Compound & Symmetry & System & Theory & Remark & Result & experiment \\
\hline
H$_9$NO$_{13}$Y$_4$ & P2$_1$ & - & DFT (r2SCAN) & signs depend on the cell's orientation & piezoelectric stress coefficient (e34) -0.05 C/m²; piezoelectric stress coefficient (e36) 0.01 C/m² & - \\
Ag$_4$Ba$_5$Mg & P4/mmm & - & DFT (r2SCAN) & - & resistivity times mean free path along worst axis 18.4 ×10⁻¹⁶ Ω m² & - \\
Cu$_3$Sb$_{0.5}$As$_{0.5}$S$_4$ & I$\bar{4}$2m & random-alloy phase & hybrid DFT (HSE06) & - & gaps to the conduction edge at other points (zone-boundary point k = (0.5, 0.5, 0.5)) 0.84 eV & - \\
Mg2CoRuSb2 & Ibam & - & DFT (r2SCAN) & - & volume 18.9 Å³ per atom & - \\
Co$_3$FeZr$_2$ & P6$_3$/mmc & - & DFT (r2SCAN) & - & electrons per atom (filled shells, Zr 4d) 3.2; band centre from the Fermi level (filled shells, Zr 4d) -2.42 eV; electrons per atom (filled shells, Fe 3d) 6.7; band centre from the Fermi level (filled shells, Fe 3d) -3.03 eV; electrons per atom (filled shells, Co 3d) 7.8; band centre from the Fermi level (filled shells, Co 3d) -2.39 eV & - \\
Li8Pb3 & R-3m & electrons & HSE06+SOC & - & Seebeck coefficient at 600 K (doping 1e+18 per cm³) 3 μV/K; Seebeck coefficient at 600 K (doping 1e+19 per cm³) 3 μV/K; Seebeck coefficient at 600 K (doping 1e+20 per cm³) 3 μV/K & - \\
Co$_5$Fe$_2$ & C2/m & - & DFT (r2SCAN) & - & plasma frequency 7.10 eV; rms Fermi velocity 5.56 ×10⁵ m/s; resistivity times mean free path 7.35 ×10⁻¹⁶ Ω m²; lowest plasma frequency 6.97 eV; highest plasma frequency 7.24 eV; resistivity times mean free path along best axis 6.43 ×10⁻¹⁶ Ω m² & - \\
Mn$_3$Ni$_{12}$Si & P4/mmm & - & DFT (r2SCAN) & - & field gradient Vzz (Si) -0.15 ×10²¹ V/m²; field gradient's asymmetry (Si) 0.00 & - \\
NaSmCoWO6 & P21 & - & r2SCAN+U & - & vibrational free energy (50 K) 62 meV/atom; vibrational free energy (100 K) 60 meV/atom; vibrational free energy (200 K) 50 meV/atom; vibrational free energy (298 K) 32 meV/atom; vibrational free energy (600 K) -60 meV/atom; vibrational free energy (1000 K) -238 meV/atom & - \\
ordered Hf$_{0.5}$Zr$_{0.5}$O$_2$ & Pc & Y$_{\mathrm{Hf}}$-W$_{\mathrm{Hf}}$ associate, an ordered alloy & PBE0 & - & transition level above valence band (+1/0) 3.63 eV; transition level above valence band (0/-1) 4.05 eV; transition level above valence band (-1/-2) 5.23 eV & - \\
Rb3(B12H12)Br & R-3m & electrons & HSE06+SOC & - & highest power factor over relaxation time (with a coefficient of at least 100 microvolt per K, 900 K) 14 ×10¹⁰ W/(m K² s) & - \\
Cs$_3$S$_4$Ta & Pnma & - & r2SCAN+rVV10 & - & mean Bader basin volume (Cs) 38.5 Å³; mean Bader basin volume (Ta) 14.6 Å³; mean Bader basin volume (S) 37.8 Å³ & - \\
N$_6$ScZr$_5$ & C2/m & O$_{\mathrm{N}}$ (site 1 of 2), 1 in 18 & DFT (LDA) & - & density of states within about 0.4 eV of the Fermi level 0.315 states/eV per atom & - \\
CdCuGd (10$\bar{1}$0) surface & P$\bar{6}$2m & 12.8 Å film & DFT (PBEsol) & - & surface energy 1.42 J/m² & - \\
Nb$_2$RuV & P4/mmm & - & DFT (r2SCAN) & - & reflectance (450 nm) 58 %; reflectance (550 nm) 65 %; reflectance (633 nm) 66 %; reflectance (650 nm) 66 % & - \\
Au$_2$F$_8$Ni & C2 & - & r2SCAN+U+rVV10 & - & energy above hull 48 meV/atom; density 6.61 g/cm³; formation energy with spin-orbit coupling -1.458 eV/atom & - \\
PdScSi & P31m & Y$_{\mathrm{Sc}}$, 1 in 9 & hybrid DFT (HSE06) & - & density of states within about 0.4 eV of the Fermi level 0.396 states/eV per atom & - \\
Cu$_2$GeO$_3$ & Imm2 & - & DFT (r2SCAN) & - & mean Bader charge (Cu) 0.67 e; mean Bader charge (Ge) 2.41 e; mean Bader charge (O) -1.25 e & - \\
Au$_2$BaGe$_2$ & P4/nmm & - & DFT (r2SCAN) & - & formation energy -0.53 eV per atom & - \\
MgPdZn & Cmcm & - & DFT (r2SCAN) & - & resistivity times mean free path along worst axis 15.4 ×10⁻¹⁶ Ω m² & - \\
BiIrO$_4$ (10$\bar{1}$) surface & P2$_1$/c & terminated by 2 O over O & DFT (r2SCAN) & - & surface energy 0.98 J/m² & - \\
In$_2$LaNi$_3$ & P$\bar{6}$2m & - & DFT (r2SCAN) & - & resistivity times mean free path along worst axis 20.8 ×10⁻¹⁶ Ω m²; spin polarisation of current 18 % & - \\
bixbyite In2O3 & Ia-3 & F on O's site next to Mo on In's site & hybrid DFT (HSE06) & shallow levels aren't counted & highest stable charge 4 e; lowest stable charge 2 e & - \\
Ag$_4$Au$_5$ & I4/mmm & - & DFT (r2SCAN) & - & states at Fermi level with spin-orbit coupling 0.25 per eV per atom & - \\
Pt$_7$V$_6$ & R$\bar{3}$m & - & DFT (PBEsol) & - & volume 15.1 Å³ per atom & - \\
Cu$_2$O$_5$W & C2/m & at 300 K & DFT (r2SCAN) & - & frequency below which heat is carried in 100 nm grains (50%) 47 cm-1; frequency below which heat is carried in 100 nm grains (90%) 269 cm-1 & - \\
MnS$_5$Zn$_4$ & Cm & - & hybrid DFT (HSE06) & - & calculated band gap 3.34 eV & - \\
Sr2TiO3F2 & P4/nmm & (100) surface, 7.5 Å film & hybrid DFT (HSE06) & - & calculated band gap 5.03 eV & bulk Sr2TiO3F2 (P4/nmm): band gap = 3.36 eV (powder, 295 K, diffuse reflectance) \\
amorphous GeAsSbTe (atomic ratio Ge:As:Sb:Te = 24:10:8:58) & - & - & r2SCAN+rVV10 & a learned potential made the glass; its conductivities tend to be high & Cahill-Pohl minimum thermal conductivity at 300 K 0.26 W/(m K); Cahill-Pohl minimum thermal conductivity at high temperature 0.27 W/(m K); longitudinal speed of sound 2.34 km/s; transverse speed of sound 1.28 km/s & - \\
AsGa$_3$PSb & P3m1 & - & PET-MAD-S 1.6 (machine-learned potential) & - & bulk modulus 62 GPa & - \\
Cu$_2$MgRh$_4$S$_8$ & R$\bar{3}$m & mobile holes (h⁺) & HSE06+SOC & - & highest power factor over relaxation time (300 K) 27 ×10¹⁰ W/(m K² s); highest power factor over relaxation time (600 K) 35 ×10¹⁰ W/(m K² s); highest power factor over relaxation time (900 K) 41 ×10¹⁰ W/(m K² s) & - \\
CsLaMnS$_3$ & Cmcm & - & r2SCAN+rVV10 & - & field gradient Vzz (Cs) 3.83 ×10²¹ V/m²; field gradient's asymmetry (Cs) 0.67; quadrupole coupling size (Cs) 0.317 MHz; highest NQR line (Cs) 0.065 MHz; field gradient Vzz (La) 9.27 ×10²¹ V/m²; field gradient's asymmetry (La) 0.22 & - \\